Calculated properties

[r²SCAN] Tb4RhIn [F-43m]: energy above the convex hull = 0.0 meV/atom, total DOS at the Fermi energy = 0.56 per eV per atom, bare Sommerfeld coefficient = 7.92 mJ/(mol K²), ρ = 8.92 g/cm^3
[r²SCAN] CaMg₃In₉ [C2/m]: energy above the convex hull = 72 meV/atom, cohesive energy = 2.36 eV per atom, total DOS at the Fermi energy = 0.39 per eV per atom, bare Sommerfeld coefficient = 12.0 mJ/(mol K²), ρ = 5.76 g/cm^3
[r²SCAN] NbGe2 [Fddd]: energy above the convex hull = 38 meV/atom, cohesive energy = 5.02 eV per atom, total DOS at the Fermi energy = 0.34 per eV per atom, bare Sommerfeld coefficient = 2.40 mJ/(mol K²), ρ = 8.08 g/cm^3; vs lab value: NbGe2 (CrSi2 type, P6222): density 8.295 g/cm³ (X-ray density); NbGe2 (P6222): Sommerfeld coefficient 7.35 mJ/(mol K²) (by heat capacity, on a single crystal)
[r²SCAN] Y3PtAg2 [P-3m1]: energy above the convex hull = 14 meV/atom, cohesive energy = 4.62 eV per atom, total DOS at the Fermi energy = 0.49 per eV per atom, bare Sommerfeld coefficient = 6.96 mJ/(mol K²), ρ = 8.25 g/cm^3, energy of formation including the spin-orbit interaction = -0.656 eV per atom
[r²SCAN] BaYCu10 [Pmmm]: energy above the convex hull = 35 meV/atom, cohesive energy = 3.83 eV per atom, total DOS at the Fermi energy = 0.46 per eV per atom, bare Sommerfeld coefficient = 13.0 mJ/(mol K²), ρ = 7.66 g/cm^3
[r²SCAN] Ni4CuAl3 [P4/mmm]: energy above the convex hull = 25 meV/atom, cohesive energy = 4.67 eV per atom, total DOS at the Fermi energy = 0.46 per eV per atom, bare Sommerfeld coefficient = 8.64 mJ/(mol K²), ρ = 6.84 g/cm^3
[r²SCAN] Sc₄ZrGa₅ [P4/mmm]: energy above the convex hull = 69 meV/atom, cohesive energy = 4.22 eV per atom, total DOS at the Fermi energy = 0.59 per eV per atom, bare Sommerfeld coefficient = 13.8 mJ/(mol K²), ρ = 5.54 g/cm^3
[r²SCAN] LiMg2Tl [Fm-3m]: energy above the convex hull = 13 meV/atom, cohesive energy = 1.92 eV per atom, total DOS at the Fermi energy = 0.23 per eV per atom, bare Sommerfeld coefficient = 2.16 mJ/(mol K²), ρ = 5.24 g/cm^3, energy of formation including the spin-orbit interaction = -0.175 eV per atom
[r²SCAN] Ba₂Zn₂Si [C2/m]: energy above the convex hull = 49 meV/atom, cohesive energy = 2.66 eV per atom, total DOS at the Fermi energy = 0.55 per eV per atom, bare Sommerfeld coefficient = 6.50 mJ/(mol K²), ρ = 4.72 g/cm^3
[r²SCAN] Hf2Rh [I4/mmm]: energy above the convex hull = 0.0 meV/atom, cohesive energy = 6.70 eV per atom, total DOS at the Fermi energy = 0.68 per eV per atom, bare Sommerfeld coefficient = 4.83 mJ/(mol K²), ρ = 13.71 g/cm^3, energy of formation including the spin-orbit interaction = -0.647 eV per atom; vs lab value: Hf2Rh (Fd-3m): formation enthalpy -201 kJ/mol; Hf2Rh (Ti2Ni type, Fd-3m): Sommerfeld coefficient 8.16 mJ/(mol K²) (as-cast, low-temperature specific heat)
[r²SCAN] NiGaS2 [R3m]: energy above the convex hull = 96 meV/atom, cohesive energy = 3.92 eV per atom, total DOS at the Fermi energy = 0.40 per eV per atom, bare Sommerfeld coefficient = 3.80 mJ/(mol K²), ρ = 4.54 g/cm^3
[r²SCAN] Zr₃Ir₄Ge₂Si₂ [Immm]: energy above the convex hull = 20 meV/atom, cohesive energy = 6.68 eV per atom, total DOS at the Fermi energy = 0.54 per eV per atom, bare Sommerfeld coefficient = 14.0 mJ/(mol K²), ρ = 11.61 g/cm^3, energy of formation including the spin-orbit interaction = -0.968 eV per atom
[r²SCAN] Ag₄Zn₈Al [Pmm2]: energy above the convex hull = 54 meV/atom, cohesive energy = 2.06 eV per atom, total DOS at the Fermi energy = 0.23 per eV per atom, bare Sommerfeld coefficient = 7.2 mJ/(mol K²), ρ = 7.96 g/cm^3
[r²SCAN] Mg₈ZnGa₂ [C2/m]: energy above the convex hull = 33 meV/atom, cohesive energy = 1.97 eV per atom, total DOS at the Fermi energy = 0.32 per eV per atom, bare Sommerfeld coefficient = 8.2 mJ/(mol K²), ρ = 2.98 g/cm^3
[r²SCAN] Y₄CuAg [P4/mmm]: energy above the convex hull = 46 meV/atom, cohesive energy = 4.02 eV per atom, total DOS at the Fermi energy = 0.79 per eV per atom, bare Sommerfeld coefficient = 11.22 mJ/(mol K²), ρ = 5.58 g/cm^3
[r²SCAN] La₂YFeSn [P4/mmm]: energy above the convex hull = 185 meV/atom, cohesive energy = 4.26 eV per atom, total DOS at the Fermi energy = 0.56 per eV per atom, bare Sommerfeld coefficient = 6.65 mJ/(mol K²), ρ = 6.52 g/cm^3, energy of formation including the spin-orbit interaction = -0.277 eV per atom